[r²SCAN] Mn3Pt (space group P-4m2, no. 115): average volume per atom = 14.6 A^3/atom; vs lab value: Mn3Pt (Pm-3m): volume 14.08 Å³/atom (diffraction)
[PET-OMat-S+D3(BJ) (machine-learned potential)] antiperovskite Sr3NSb (space group Pm-3m): average volume per atom = 27.4 A^3/atom
[r2SCAN+U+rVV10] I4Li2Mn (space group I-42m, no. 121): average volume per atom = 35.2 A^3/atom
[r²SCAN] AuGe4La2Pd3 (space group P-4m2, no. 115): average volume per atom = 19.8 A^3/atom
[r²SCAN] AuCuPt (space group I4mm, no. 107): average volume per atom = 14.7 A^3/atom
[r²SCAN] Cu4Hf2Si4Y (space group Immm, no. 71): average volume per atom = 15.2 A^3/atom
[r2SCAN+rVV10] AgCl5CsPm (space group C2/c, no. 15): average volume per atom = 32.4 A^3/atom
[rigid-ion Morse (force field)] anatase-type O2Zr: average volume per atom = 14.2 A^3/atom; vs lab value: O2Zr (P21/c): volume 11.74 Å³/atom (diffraction)